First-principles data

Crystal  Space group  System  Theory  Atomic volume [Å^3/atom]  experiment
BaSi (barium silicide)  #63  -  PET-OMAD-S (machine-learned potential)  30.2  volume 30.97 Å³/atom (diffraction)
CsKSnClF3  C2/m  -  r2SCAN+rVV10  26.5  -
Al2PSb  R-3m  -  PET-OMat-S (machine-learned potential)  19.8  -
MgNi5O6 (magnesium nickel oxide)  #12  -  r2SCAN+U  9.2  -
Cu2MnFeS4 (copper manganese iron sulfide)  #121  -  r2SCAN  18.5  -
Ti2RuAl5  P4/mmm  -  MACE-MPA-0 (machine-learned potential)  15.4  -
YFe2Si2 (yttrium iron silicide)  #139  -  r2SCAN  15.6  -
intermetallic Mg2Ta2Os3Pt  #132  -  PBE  15.8  -
NaYSe2 (sodium yttrium selenide)  #166  -  PBE  26.0  -
antiperovskite K3AuO  -  -  PBE+D3(BJ)  28.3  volume 28.78 Å³/atom (diffraction)
SbOI  #4  -  r2SCAN  30.9  -
AlN (aluminum nitride)  -  under 5 GPa pressure  PBEsol  10.2  AlN (P63mc) at ambient pressure: volume 10.43 Å³/atom (diffraction)